Calculated properties

Task: estimate the r²SCAN result for tetragonal Ta-Pt-Cu compound TaPt14Cu [P4/mmm, no. 123].
Answer: interband ε2 (3 eV) 13 and interband ε2 (5 eV) 6.6

Q: What does r²SCAN give for Ni2Rh [Immm]?
A: The states at the Fermi level is 0.75 per eV per atom.

Task: estimate the r²SCAN result for monoclinic Ni-Pt compound Ni2Pt [C2/m, no. 12].
Answer: states at the Fermi level 1.21 per eV per atom

Task: estimate the r²SCAN result for tetragonal Pd-Pt-In compound Pd2Pt6In [P42/mnm, no. 136].
Answer: mean Bader charge (Pd) 0.01 e, mean Bader charge (Pt) -0.19 e and mean Bader charge (In) 1.10 e

Q: What does TASK give for tetragonal iron phosphide (FeP) [I41md, no. 109]?
A: The density of states within about 0.2 eV of the Fermi level is 0.393 states/eV per atom, the mean Fermi velocity is 4.277 10⁵ m/s, the spin polarisation near the Fermi level is -20.87 % and the largest spin moment on one atom is 1.677 μB.
As measured, FeP (MnP-type orthorhombic, helimagnetic, Pnma) has an ordered moment of 0.46 μB (for Fe, neutron diffraction).

Q: What does r2SCAN+U give for monoclinic Cu3Co(OH)6Cl2 [P21, no. 4]?
A: The electron density of states mass is 12 m_e, the effective density of conduction states at 300 K is 1e+21 per cm³, the distance to the next conduction band of its spin is 0.15 eV, the hole mass is 10 m_e, the hole density of states mass is 8.0 m_e and the effective density of valence states at 300 K is 5.7e+20 per cm³.

Task: estimate the r2SCAN shifted to the HSE06 gap result for tetragonal rubidium sodium europium fluoride (Rb2NaEuF6) [I4/m, no. 87].
Answer: refractive index at long wavelengths 1.40, electronic permittivity 1.96, refractive index at 589 nm 1.40, birefringence at long wavelengths 0.005, birefringence at 589 nm 0.005 and Abbe number 130

Q: What does r2SCAN+U give for PuTa2O7 [C2/m]?
A: The energy above hull is 0.0 meV/atom and the density is 9.86 g/cm³.

Q: What does HSE give for the carbon–lanthanum complex (CAl–LaAl) in alpha-Al2O3 [R-3c, no. 167]?
A: The binding energy (positive if they attract) (Fermi level at mid-gap) is 0.74 eV and the binding energy (positive if they attract) (between neutral defects) is 0.98 eV.

Q: What does r²SCAN give for RuRh2Al8 [Immm]?
A: The wavelength (dip in reflectance) is 650 nm and the reflectance (dip in reflectance) is 39 %.

Task: estimate the r²SCAN result for a (110) slab of orthorhombic strontium niobium oxide (Sr5Nb5O17) [Pnnm, no. 58] (terminated by O (out of NbO) over O, O (out of SrO2), Nb2O3 (out of Nb2O4), Sr2O (out of Sr2O2) and Nb2O4).
Answer: work function 3.40 eV

Q: What does r2SCAN+U give for monoclinic zinc titanium oxide (Zn2Ti2O5) [Cm, no. 8] (remark: the magnetic order is undecided)?
A: The largest atomic moment is 0.18 μB, the magnetisation is 0.00 T, the size of the spin polarisation at Fermi level is 25 % and the lead of parallel spins over the best other order is 0.0 meV per magnetic atom.

Q: What does r2SCAN + spin-orbit coupling give for mobile electrons in rhombohedral Sc2SiS [R-3m, no. 166] (remark: The undoped crystal's own electrons and holes change the coefficient by 10 μV/K or more up to 10²¹ per cm³ at 300 K, up to 10²¹ at 600 K and up to 10²¹ at 900 K, and the second set's often at heavier doping and lower temperature too. Those values hang on the overlap, and on giving electrons and holes the same relaxation time. r2SCAN can close a real gap. HSE06 gives these bands no gap)?
A: The Seebeck coefficient at 600 K (doping 1e+18 per cm³) is -11 μV/K, the Seebeck coefficient at 600 K (doping 1e+19 per cm³) is -11 μV/K, the Seebeck coefficient at 600 K (doping 1e+20 per cm³) is -12 μV/K and the Seebeck coefficient at 600 K (doping 1e+21 per cm³) is -14 μV/K.

Task: estimate the r²SCAN result for monoclinic Am2O2I [C2/m, no. 12].
Answer: bulk modulus 51 GPa

Task: estimate the r2SCAN+rVV10 result for cubic holmium cadmium sulfide (Ho2CdS4) [Fd-3m, no. 227] (remark: without LO-TO splitting).
Answer: top optical phonon 347 cm-1

Q: What does LDA give for monoclinic Y-Ni-Au compound YNiAu [P21/c, no. 14]?
A: The density of states within about 0.4 eV of the Fermi level is 0.670 states/eV per atom.

Q: What does HSE give for tetragonal Zn2PbSiP4 [I-4, no. 82]?
A: The calculated band gap is 1.00 eV.

Q: What does r²SCAN give for InGa3AsBi3 [Amm2] (+1% biaxial strain in the (001) plane, other dimensions held)?
A: The lowest optical phonon at the zone centre (negative if imaginary) is 32.08 cm⁻¹.

Q: What does r2SCAN+rVV10 give for tetragonal rubidium tin bromide (Rb2SnBr6) [I4/m, no. 87]?
A: The distance to the next valence band is 0.00 eV.

Q: What does r2SCAN+rVV10 give for monoclinic cesium yttrium actinium sulfide (Cs2YAcS4) [P2/m, no. 10]?
A: The mean electron mass is 0.54 m_e.

Task: estimate the r²SCAN result for tetragonal cobalt nickel silicide (Co2Ni7Si3) [P4/mmm, no. 123].
Answer: energy of formation -0.38 eV/atom

Task: estimate the r²SCAN result for tetragonal niobium nickel arsenide (NbNi4As2) [P42/mnm, no. 136].
Answer: shear modulus 68 GPa and Young's modulus 184 GPa

Q: What does r²SCAN give for orthorhombic Sc-Mg-Zn compound Sc5MgZn6 [Immm, no. 71]?
A: The electron phonon coupling lambda is 0.33, the three lowest branches share of lambda is 21 %, the superconducting temperature is 0.00 K, the superconducting temperature anisotropic is 0.00 K, the Sommerfeld coefficient with phonon enhancement is 22 mJ/(K² mol of formula units) and the states of both spins at Fermi level is 0.59 per eV per atom.

Task: estimate the r²SCAN result for vanadium hopping between interstitial positions in tetragonal SnO [P4/nmm, no. 129] (charge state +3) (remark: The search reached its limit of time before it had tried every likely hop, so a lower path is likelier than usual; r2SCAN's barrier changed by +0.93 eV from the smaller supercell to the larger, so it may not be converged in the cell's size; The lowest form's or the saddle's largest moves, in the smaller cell and then in HSE06, add up to over 0.8 Å, so HSE06's value is less sure).
Answer: migration barrier (within the (0 0 1) plane) 1.84 eV